Experimentally, NiB (Cmcm) has a volume of 8.02 Å³/atom (diffraction). At the HSE06 hybrid DFT level, orthorhombic NiB (Pnma, #62) shows a volume of 7.9 Å³/atom.
According to r2SCAN+rVV10, monoclinic PuBr5Cl (Cm, #8) has a sizes of spin moments (with spin-orbit coupling, Pu) of 3.77 μB.